Computed values

Crystal  Symmetry  Case  measured  Method  Remark  Result
Ti2PoO6  P-31m  -  -  r²SCAN+rVV10  -  formation energy from the elements -2.64 eV/atom
KTb2CuS4  Cmcm  -  -  HSE06  4f levels left out  calculated bandgap 1.87 eV
(11-20)-oriented CaCuP surface  #194  6.0-Å-thick slab  -  PBE  -  surface ionisation energy 4.16 eV
LiGeTaO₅  #9  -  -  r²SCAN  -  density 5.54 g/cm^3; energy above the convex hull of competing phases 15 meV/atom; E_coh 5.96 eV/atom
Li₃CuS₄  #121  -  -  r²SCANh  -  calculated minimum direct band gap 2.81 eV; density 2.21 g/cm^3; energy above the convex hull of competing phases 197 meV/atom
Al₂GeI₂  #119  temperature: 300, bands: hse06, carriers: holes, doping: 19  -  derived from HSE06 and from r²SCAN's bands fitted to HSE06's (with spin-orbit coupling)  -  calculated SOC-corrected band gap 2.04 eV
K2NiF4-type Ba₂ZrS₄  -  start: r²SCAN  -  G0W0 from r²SCAN  -  smallest direct quasiparticle gap from G0W0 on top of r2SCAN 1.97 eV; G₀W₀/r²SCAN gap difference E_g(direct) − E_g(fundamental) 0.19 eV
zinc-blende ZnSe  F-43m  +2% biaxial strain in the (111) plane, other dimensions held  -  Stillinger-Weber (force field)  -  strain energy 8.502 meV/atom; mean in-plane stress (negative in compression) 2.994 GPa
Tl₂CdCl₄  #139  -  -  WC  -  conduction-band effective mass 0.39 mₑ
EuSnCl₄  #123  -  -  PBEsol  -  E_g (PBEsol, f bands excluded, Hubbard-I valence) 2.6 eV
HgTi₂N₂Cl₄  #14  -  -  HSE06  -  calculated minimum direct band gap 1.59 eV
hexagonal InGaO3  P63/mmc  -1.6% uniaxial strain along [0001]  -  PET-OMat-S (machine-learned potential)  -  minimum optical phonon frequency ω_min at the Γ point (imaginary modes negative) 82.69 cm⁻¹; isotropic average of the lattice thermal conductivity tensor at 300 K 16.81 W/m-K; lattice thermal conductivity κ_⊥ (normal to c) at 300 K 17.27 W/m-K; κ_L along the c axis at 300 K 15.91 W/m-K; lattice thermal conductivity (κ_xx + κ_yy + κ_zz)/3 at 300 K with one isotope per element 16.88 W/m-K
ZrTaC₂  #187  fixed ZrWC₂ cell  -  PBEsol  -  ρ(300 K) 38.6 μΩ cm
NbFeAs  #216  -  -  LDA  -  minimum optical phonon frequency ω_min at the Γ point (imaginary modes negative) 238.1 cm⁻¹
fcc Ca  -  -  resistivity = 3.6 μΩ cm (273 K)  r²SCAN  -  ρ(300 K) 5.9 μΩ cm
MnFe₄B₂P  #140  -  MnFe4B2P (alloy, tetragonal Cr5B3 type, I4/mcm): saturation moment per atom = 0.9387 μB (5 K, SQUID magnetometry)  r²SCAN  -  maximum local moment m_max 2.69 Bohr magnetons; μ_0M_s 1.67 T; magnitude of the spin polarization at the Fermi level 23 %; magnetic energy difference ΔE = E_other − E_FM (lowest-energy other order) 25 meV per magnetic atom
ordered LiBr₁.₅Cl₀.₅O₂  #1  -  -  r²SCAN+rVV10  -  magnetization M 0.00 μB per atom
ZnGeN₂  #166  -  -  PBE  -  Voigt–Reuss–Hill shear modulus 75.54 GPa; aggregate Young's modulus Y (VRH) 199.2 GPa; C11 390.0 GPa; C12 105.4 GPa; C13 70.61 GPa
ZnAl2S4  Fd-3m  -  -  r²SCAN+rVV10  -  conduction-band effective mass 0.43 mₑ
ilmenite NaSbO₃  #148  -  -  PET-OMAD-S (machine-learned potential)  -  bulk modulus K 75 GPa
rock-salt LaP  -  -  volume = 27.34 Å³/atom (diffraction)  r²SCAN  -  volume 28.0 A^3/atom
HgZn₂S₃  #156  -  -  PBEsol  -  harmonic mean of the directional hole effective masses 0.279 mₑ; Voigt–Reuss–Hill shear modulus 25.70 GPa; aggregate Young's modulus Y (VRH) 68.72 GPa; C11 105.7 GPa; C12 48.97 GPa
CsZnPS₄  #82  -  -  PBE  doubtful  harmonic mean of the directional hole effective masses 1.390 mₑ
spinel ZnCr₂S₄  #227  -  -  r²SCAN+rVV10  -  formation energy from the elements -1.08 eV/atom